Calculated properties

## GaAlAs₂ (space group P3m1)
HSE06 results
calculated band gap: 1.58 eV

## Na2FeHfS4 (space group I-4)
HSE06 results
calculated band gap: 3.17 eV

## AlN, +2% biaxial strain in the (0001) plane
GLLB-SC results
calculated band gap: 5.92 eV
experiment: unstrained AlN (2H, P63mc): band gap = 6.2 eV (300 K)

## half-Heusler TiPtSn (space group F-43m)
HSE06 results
calculated band gap: 1.31 eV

## SnGe (space group F-43m), -1.6% biaxial strain in the (001) plane
LDA results
calculated band gap: 0.00 eV

## NiCuAl2 (space group P4/mmm), +1% uniaxial strain along [001]
PBE results
calculated band gap: 0.00 eV

## Ca4Cu3P3 (space group R3m)
r2SCAN results
calculated band gap: 0.00 eV

## InGaN2 (space group R3m), +1.5% uniaxial strain along [0001]
GW (G₀W₀@PBEsol) results
calculated band gap: 0.78 eV
experiment: In0.5Ga0.5N (alloy, wurtzite, P63mc): band gap = 1.75 eV (film, 295 K, optical absorption)

## SiSn (space group P6₃mc), +2.25% biaxial strain in the (0001) plane, other dimensions held
TASK results
calculated band gap: 0.50 eV

## Bi₂TeS₂ (space group R3m), start: r²SCAN
GW (G₀W₀@r2SCAN) results
calculated band gap: 1.35 eV

## MgZnO₂ (space group P-4m2), -0.8% biaxial strain in the (100) plane
HSE06@PBE results
calculated band gap: 3.75 eV
experiment: Mg0.5Zn0.5O (alloy): band gap = 4.5 eV (film, metastable solid solution)

## NaNbO₂ (space group P-6m2)
HSE06 results
calculated band gap: 2.14 eV